Calculations on the tetragonal Ru$_3$Si$_4$ (103) surface (space group #98) with r2SCAN meta-GGA yield a surface energy of 1.06 J/m².

Calculations on monoclinic Cu$_8$Fe$_2$O$_5$(PO$_4$)$_4$ (space group #5) with r2SCAN+U yield an elastic constant (C44) of 57.4 GPa, an elastic constant (C55) of 59.9 GPa, an elastic constant (C66) of 49.3 GPa, an elastic constant (C15) of -16.9 GPa, an elastic constant (C25) of -9.8 GPa and an elastic constant (C35) of -8.7 GPa.

With r2SCAN meta-GGA, we obtain for the cubic Y$_4$ON$_3$ (110) surface (space group #221) (terminated by half a plane of Y$_2$N$_2$ over Y$_2$ON) a tensile surface stress averaged over directions of 1.0 N/m.

With r2SCAN meta-GGA, we obtain for Tb2Fe17C3 (space group R-3m) (remark: 4f levels left out) a theoretical band gap of 0.00 eV.

With HSE06+D3, we obtain for C3H12GaN (space group R3m) a volume of 9.3 Å³ per atom. Experiment gives it a volume of 9.78 Å³/atom (150 K, diffraction).

Calculations on a rhombohedral Sb$_2$TeSe$_2$ (0001)/cubic germanium (111) stack with r2SCAN+rVV10 with HSE06 band edges yield a valence offset (film less substrate) of -0.336 eV and a conduction offset (film less substrate) of -0.504 eV.

Calculations on hexagonal Ti$_2$AlC (0001)/cubic germanium telluride (111) with r2SCAN+rVV10 (remark: this method failed a lab check: work of separation) yield a work of separation of 3.14 J/m².

Calculations on triclinic Cs$_3$NbF$_6$ (space group #2) with r2SCAN meta-GGA yield a field gradient Vzz (Nb) of -11.7 ×10²¹ V/m², a field gradient's asymmetry (Nb) of 0.15, a quadrupole coupling size (Nb) of 90.2 MHz and a highest NQR line (Nb) of 15.0 MHz.